First-principles data

Task: estimate the DFT (r2SCAN) result for Ba substituting for Ca (next to 1 Ca, 12 Pt and 3 Sr) in SrCa3Pt8 (Cm) (1 in 9).
Answer: cell length a 9.458 angstrom, lattice constant b 5.460 angstrom, lattice constant c 9.467 angstrom, average distance from the dopant site to its 16 nearest neighbors 3.302 angstrom and per-atom volume change ΔV/V_0 1.152 %

Q: What does DFT (r2SCAN) give for cubic BiAgCs₂Br₆ (Fm3̄m)?
A: The cell length a is 11.341 angstrom.
In experiments on it, a = 11.27 Å (cubic double perovskite, single crystal, single-crystal X-ray diffraction).

Q: What does HSE06+D3 give for 1T-HfS2 (P-3m1) (at 2 GPa)?
A: The cell length a is 3.585 angstrom, the lattice constant c is 5.727 angstrom, the mass per unit volume is 6.322 g/cm3, the average nearest-neighbor distance ⟨d_NN⟩ is 2.520 angstrom, the shortest center-to-vertex distance in the S coordination polyhedron is 2.520 angstrom and the maximum first-shell bond length around sulfur is 2.520 angstrom.
Measurements on HfS2 (hexagonal, P-3m1) at ambient pressure find a density of 6.03 g/cm³ (theoretical density). Measurements on HfS2 (octahedral coordination, P-3m1) at ambient pressure find a = 3.635, c = 5.837 Å.

Task: estimate the DFT (r2SCAN) result for tetragonal GeNb₂GaSb₂ (P4̄m2).
Answer: cell length a 3.712 angstrom, lattice constant c 8.333 angstrom, mass per unit volume 8.270 g/cm3, average nearest-neighbor distance ⟨d_NN⟩ 2.756 angstrom and mean Ga–neighbor distance (8 nearest neighbors) 2.704 angstrom

Q: What does HSE06+D3 give for monoclinic TiHfS₃Se (Cm)?
A: The cell length a is 13.45 angstrom, the lattice constant b is 3.543 angstrom, the lattice constant c is 6.128 angstrom, the mass per unit volume is 5.109 g/cm3, the average nearest-neighbor distance ⟨d_NN⟩ is 2.463 angstrom and the β (conventional cell) is 116.6 deg.

Q: What does DFT (r2SCAN) give for rhombohedral Pb₃Si₁₃ (R3m) (at 6 GPa)?
A: The cell length a is 3.924 angstrom, the lattice constant c is 77.94 angstrom, the mass per unit volume is 4.729 g/cm3, the average nearest-neighbor distance ⟨d_NN⟩ is 2.353 angstrom, the shortest center-to-vertex distance in the Si coordination polyhedron is 2.286 angstrom and the maximum first-shell bond length around silicon is 2.591 angstrom.

Task: estimate the DFT (r2SCAN) result for In4As2NP (Cm) (+3% uniaxial strain along [001]).
Answer: cell length a 15.09 angstrom, lattice constant b 4.042 angstrom, lattice constant c 7.278 angstrom, mass per unit volume 5.560 g/cm3, average nearest-neighbor distance ⟨d_NN⟩ 2.402 angstrom and shortest center-to-vertex distance in the As coordination polyhedron 2.566 angstrom

Q: What does DFT (r2SCAN) give for Co3AgCu2 (Pm)?
A: The cell length a is 3.618 angstrom, the lattice constant b is 3.641 angstrom, the lattice constant c is 5.851 angstrom, the mass per unit volume is 9.326 g/cm3, the average nearest-neighbor distance ⟨d_NN⟩ is 2.464 angstrom and the mean Ag–neighbor distance (12 nearest neighbors) is 2.639 angstrom.

Q: What does DFT (r2SCAN) give for Bi2RuAlO6 (R-3)?
A: The cell length a is 5.612 angstrom, the lattice constant c is 12.84 angstrom, the mass per unit volume is 9.132 g/cm3 and the average nearest-neighbor distance ⟨d_NN⟩ is 2.025 angstrom.

Q: What does DFT (r2SCAN) give for Ca2N2F (C2/c) (-1% biaxial strain in the (001) plane)?
A: The cell length a is 12.36 angstrom, the lattice constant b is 4.028 angstrom, the lattice constant c is 6.157 angstrom, the mass per unit volume is 2.901 g/cm3, the average nearest-neighbor distance ⟨d_NN⟩ is 1.899 angstrom and the shortest center-to-vertex distance in the N coordination polyhedron is 1.326 angstrom.

Task: estimate the DFT (r2SCAN) result for Ag substituting for Al in β1-Cu3Al (Fm-3m) (1 in 8).
Answer: cell length a 5.801 angstrom, average distance from the dopant site to its 8 nearest neighbors 2.571 angstrom and per-atom volume change ΔV/V_0 0.988 %

Q: What does DFT (r2SCAN) give for hexagonal GaNb₄C₂P (P6̄m2)?
A: The cell length a is 3.240 angstrom and the lattice constant c is 12.40 angstrom.

Q: What does hybrid DFT (HSE06) give for perite BiPbO₂Cl?
A: The cell length a is 5.647 angstrom, the lattice constant b is 12.587 angstrom and the lattice constant c is 5.583 angstrom.
Experiment gives BiPbO2Cl (Cmcm) a = 5.627, b = 12.425, c = 5.575 Å (diffraction, on the paper's own axes).

Task: estimate the DFT (r2SCAN) result for an Au-on-Pd substitution (next to 2 In and 10 Pd) in rhombohedral InPd₅ (R32) (sublattice concentration 1/20).
Answer: cell length a 4.846 angstrom, lattice constant c 13.93 angstrom, average distance from the dopant site to its 12 nearest neighbors 2.829 angstrom and per-atom volume change ΔV/V_0 0.725 %

Task: estimate the MS2 result for orthorhombic InI (Cmcm).
Answer: cell length a 4.801 angstrom, lattice constant b 12.613 angstrom and lattice constant c 4.761 angstrom
Experiment gives it a = 4.763, b = 12.781, c = 4.909 Å (diffraction, on the paper's own axes).

Q: What does DFT (r2SCAN) give for hexagonal Ti₂GeN (P6₃/mmc)?
A: The cell length a is 3.025 angstrom and the lattice constant c is 12.86 angstrom.